DFT results

When the Sr-Cu-In-Ga compound Sr₂Cu₄InGa₃ (P4̄m2) is calculated with r²SCAN, the strontium electric field gradient (V_zz) is 1.06 ×10²¹ V/m², the η_Q(Sr) is 0.29, the magnitude of C_Q(Sr) is 7.82 MHz, the highest pure quadrupole resonance frequency of strontium is 1.29 MHz, the indium electric field gradient (V_zz) is -8.04 ×10²¹ V/m² and the η_Q(In) is 0.00. We ran HSE06 on niobium gallium fluoride (NbGaF₆) (P312) (biaxially strained by +0.8% in the (0001) plane) and found that its calculated electronic band gap is 4.18 eV. We ran r2SCAN+DMFT at 600 K with a fixed double counting, paramagnetic on barium iron palladium arsenide (Ba₂Fe₃PdAs₄) (P4₂/mcm) (double counting: fixed, bands: r2scan, kelvin: 600) and found that its DMFT-calculated electronic gap of the paramagnet is 0.0 eV, its largest long-lived local moment along one axis in paramagnetic DMFT is 1.30 μB and its maximum instantaneous local moment along a single axis (DMFT) is 2.22 μB. We ran r2SCAN+rVV10 on AlGePo (R-3m) and found that its electron mass m* in the basal (ab) plane is 0.055 mₑ and its conduction-band effective mass along c is 0.13 mₑ. When strontium platinum titanium oxide (Sr₆PtTi₅O₁₈) (C2/m) is calculated with HSE06, the calculated electronic band gap is 3.29 eV. When Sb₄Te₃ (R3̄m) (-4.5% [112̄0] uniaxial strain, lateral dimensions fixed) is calculated with LDA+SOC, the strain-induced change in total energy is 17.38 meV per atom and the uniaxial tensile stress (negative in compression) is -4.206 GPa. We ran r²SCAN on calcium silver aluminum silicide (Ca₃AgAl₃Si₂) (P6̄2m) and found that its average Bader charge of Ca is 1.33 e, its average Bader charge of Ag is -1.85 e, its average Bader charge of Al is 0.76 e and its average Bader charge of Si is -2.21 e. When calcium ferrite-type NaTi₂O₄ is calculated with r2SCAN+U, the color coordinate L* is 41, the color coordinate a* is 0.00, the CIELAB b* (+ yellow, − blue) is -6 and the CIE 1976 a,b chroma is 6. We ran r²SCAN on lanthanum tin nitride (La₁₀Sn₄N₃) (I4/mmm) and found that its cell volume per atom is 28.2 Å3/atom. We ran r2SCAN with HSE06 band edges on nitrogen on the sulfur site (N_S) in Ca(SCN)₂ (C2/c) (chemical potential limit: equilibrium with host decomposition phases) and found that its defect formation enthalpy with the Fermi energy at midgap is 0.93 eV. When rhombohedral KNbO₃ (R3m) (biaxially strained by -1% in the (112̄0) plane) is calculated with AM05, the cell volume per atom is 13.1 Å3/atom. Measurements on unstrained KNbO3 (P4mm) find a volume of 12.98 Å³/atom (diffraction). We ran r²SCAN on rubidium lead chloride (Rb₂PbCl₆) (P3̄m1) (remark: without LO-TO splitting) and found that its highest-frequency Γ mode without LO–TO splitting is 274 cm^-1. We ran r2SCAN+U on the (001) surface of IrV3O9 (C2/c) (ending in half a plane of IrO over O, from the bulk band edges) and found that its CBM depth below vacuum is 5.77 eV. When potassium thorium neptunium nitride (K₃Th₂NpN₆) (C2/m) is calculated with r²SCAN, the occupation n_6d per Np atom is 1.9, the centre of gravity of the occupied Np 6d states with respect to the top of the valence band is -2.72 eV, the occupation n_5f per Np atom is 3.7, the centre of gravity of the occupied Np 5f states with respect to the top of the valence band is -1.50 eV, the occupation n_2p per N atom is 3.9 and the centre of gravity of the occupied N 2p states with respect to the top of the valence band is -1.78 eV. We ran r²SCAN on manganese gallium boride (MnGaB) (Cmmm) (remark: With all its spins parallel, the crystal lies 8.3 meV per spin above this order in r2SCAN, which is far less than in the model. So its spins don't follow the model, and none of these values can be relied on) and found that its Néel point is 806 K, its T_ord (mean field) is 1250 K, its Θ_CW is 1070 K and its bandwidth of spin-wave excitations is 475 meV. When a film of cubic SiGe (110) on rhombohedral AlF₃ (101̄4) is calculated with r2SCAN+rVV10, the work of separation is 0.643 J/m2, the shortest nearest-neighbour distance across the interface is 1.84 Å and the interfacial dipole energy is -1.11 eV. When Cd₂SeS (P4̄m2) is calculated with r2SCAN+rVV10 and r2SCAN, the ν of the strongest IR band is 253 cm^-1, the intensity of the strongest IR band is 317 km/mol, the sum of IR intensities is 913 km/mol and the maximum polar-mode LO frequency ω_LO is 284 cm^-1. We ran r2SCAN+U and HSE06 on strontium manganese iridium oxide (SrMnIrO₆) (P312) and found that its 11 component of the elastic stiffness tensor in Voigt notation is 223 GPa, its 12 component of the elastic stiffness tensor in Voigt notation is 107 GPa, its 13 component of the elastic stiffness tensor in Voigt notation is 66.8 GPa, its 33 component of the elastic stiffness tensor in Voigt notation is 118 GPa, its 44 component of the elastic stiffness tensor in Voigt notation is 43.3 GPa and its 15 component of the elastic stiffness tensor in Voigt notation is -16.5 GPa. We ran r²SCAN on the Pd-Al compound Pd₂Al₁₃ (I4/m) and found that its ⟨ε_2^inter⟩ (λ = 800–2500 nm) is 95.6, its mean absorption cross section per unit volume of a small sphere in water at wavelengths from 700 to 1350 nm is 1.63 μm² per μm³ and its mean absorption cross section per unit volume of a small sphere in water at wavelengths from 400 to 700 nm is 6.5 μm² per μm³. We ran r2SCAN+U+rVV10 on KTlVCl4 (I4mm) and found that its size of the spin moment per vanadium atom with spin-orbit interaction included is 2.46 μB. When platinum telluride (PtTe) (R3̄m) is calculated with PBEsol + spin-orbit coupling, the superconducting T_c for a Coulomb pseudopotential of 0.10 is 0.79 K and the superconducting T_c for a Coulomb pseudopotential of 0.16 is 0.18 K. When Cs₂WO₂S₂ (C2/c) (biaxially strained by -1.5% in the (001) plane) is calculated with r2SCAN+rVV10+SOC, the strain-induced change in total energy is 1.863 meV per atom and the average in-plane normal stress (+ tensile, − compressive) is -0.741 GPa. We ran r²SCAN on the Nb-V-W compound NbV₈W₃ (P3m1) and found that its free-carrier plasma energy without interband screening is 3.32 eV, its minimum Drude plasma frequency over polarization directions is 2.80 eV, its lowest plasmon excitation energy is 22.64 eV, its fraction of incident sunlight absorbed by an opaque specimen is 39 %, its daylight transmission at 10 nm thickness is 11 % and its width of the hyperbolic frequency range is 0.00 eV. When magnesium palladium antimonide (MgPd₆Sb₂) (C2/m) is calculated with r²SCAN, the calculated energy gap including spin-orbit interaction is 0.00 eV.